First-principles data

tetragonal BaSr$_4$ZnBeTiN$_6$ (space group P4/nmm); DFT-r2SCAN; calculated band-gap energy 0.79 eV
cubic MgZrPd$_2$ (110) surface (space group Fm$\bar{3}$m), 11.4 Å thick film; DFT-HSE06; calculated band-gap energy 0.00 eV
monoclinic Sc$_2$PdSi (space group P2$_1$/m); DFT-r2SCAN; calculated band-gap energy 0.00 eV
tetragonal ordered Cd$_{0.5}$Zn$_{0.5}$S (space group P$\bar{4}$m2); DFT-r2SCAN; calculated band-gap energy 1.93 eV
triclinic Pt$_2$Ag$_4$Au$_3$ (space group P$\bar{1}$); DFT-r2SCAN; calculated band-gap energy 0.00 eV
rhombohedral GaGe$_3$PS$_6$ (space group R3m); HSEsol; calculated band-gap energy 1.99 eV
monoclinic CdI$_3$ (space group C2); M06-SX; calculated band-gap energy 3.18 eV
orthorhombic Cr$_2$Pd$_2$Ag$_3$Au (space group Fmmm); PBEsol+DMFT; calculated band-gap energy 0.00 eV
monoclinic LuO$_2$ (space group C2/m); DFT-HSE06; calculated band-gap energy 5.92 eV
monoclinic YAg$_3$P$_2$S$_8$ (space group C2/c); DFT-r2SCAN; calculated band-gap energy 2.28 eV
cubic Sc$_2$SnSe$_4$ (space group Fd$\bar{3}$m); DFT-HSE06; calculated band-gap energy 1.23 eV
tetragonal La$_2$AsBi (space group P4/mmm), fixed Y$_2$AsBi cell; DFT-HSE06; calculated band-gap energy 0.00 eV
hexagonal MgCdZnSe$_3$ (space group P6$_3$mc); DFT-PBEsol; calculated band-gap energy 1.02 eV
orthorhombic Rb$_2$Zn$_5$As$_4$ (space group Cmcm); DFT-r2SCAN; calculated band-gap energy 0.56 eV
monoclinic Ba$_6$AsSe$_2$Cl$_3$ (space group C2/m); DFT-HSE06; calculated band-gap energy 0.00 eV
monoclinic Ga$_3$PAsSb (space group Cm); GW (G0W0@HSE06); calculated band-gap energy 1.53 eV
monoclinic C$_2$H$_8$MgN$_2$O$_4$S$_2$ (space group P2$_1$/c), under 8 GPa; rVV10; calculated band-gap energy 3.60 eV
monoclinic Cu$_2$HgSiSe$_2$S$_2$ (space group C2); DFT-r2SCAN; calculated band-gap energy 0.44 eV
t-tellurium; GW (G0W0@r2SCAN); calculated band-gap energy 0.51 eV [observed: band gap 0.33 eV]
UBi2O6 (space group P-3m1), (11-20) surface, 3.9 Å film; HISS; calculated band-gap energy 4.56 eV
hexagonal NbIrCo (space group P6$_3$/mmc); DFT-PBEsol; calculated band-gap energy 0.00 eV
MoCoGe, (001)-cut slab, thickness ≈ 14 Å, indices referred to the ordered cell; HISS; calculated band-gap energy 0.00 eV
rhombohedral Rb$_3$Mn$_2$Br$_8$ (space group R$\bar{3}$m); DFT-HSE06; calculated band-gap energy 0.00 eV
rhombohedral Sr$_2$PtZn (space group R3m); DFT-HSE06; calculated band-gap energy 0.00 eV
tetragonal LiTlTe$_2$ (space group I$\bar{4}$2d); DFT-HSE06; calculated band-gap energy 1.37 eV
rhombohedral ordered Ga$_{0.5}$Al$_{1.5}$O$_3$ (space group R3); DFT-HSE06; calculated band-gap energy 6.88 eV [observed: Ga0.5Al1.5O3 (alloy, R-3c): band gap 7.88 eV (film, XPS energy-loss onset)]
AgPdCl4 (space group P-1); DFT-HSE06; calculated band-gap energy 1.25 eV
monoclinic C$_{10}$H$_{10}$Br$_4$N$_2$Pt (space group C2/m); GW (G0W0@HSE06); calculated band-gap energy 3.02 eV
Zr2TiNi3PdAs4 (space group Pm); DFT-HSE06; calculated band-gap energy 0.00 eV
orthorhombic Rb$_2$KAlP$_2$ (space group Ibam); DFT-HSE06; calculated band-gap energy 1.64 eV
wolframite-type magnesium tungstate; mBJ; calculated band-gap energy 4.39 eV [observed: band gap 4.06 eV (wolframite, monoclinic)]
hexagonal GaBr$_2$I (space group P6$_3$/mmc); DFT-PBEsol; calculated band-gap energy 0.79 eV